Simulation summary

## WMo3 in P4/mmm
DFT-r2SCAN results
remark: doubtful
density of states within about 0.2 eV of the Fermi level: 0.453 states/eV per atom
mean Fermi velocity: 4.978 10⁵ m/s

## NbVMo in I4mm
RPBE results
density of states within about 0.2 eV of the Fermi level: 1.071 states/eV per atom
mean Fermi velocity: 4.151 10⁵ m/s

## Al in Fm$\bar{3}$m
WC results
density of states within about 0.2 eV of the Fermi level: 0.407 states/eV per atom
Drude plasma energy (mean over directions): 12.51 eV
resistivity times mean free path, ρλ (mean over directions): 4.963 10⁻¹⁶ Ω m²
expt.: plasma energy 14.8 eV, product of resistivity and mean free path 7.6 10⁻¹⁶ Ω m² (single crystal, by Fuchs' model, residual resistivity against thickness)

## MnP-type PdSi in Pnma
DFT-r2SCAN results
density of states within about 0.2 eV of the Fermi level: 0.224 states/eV per atom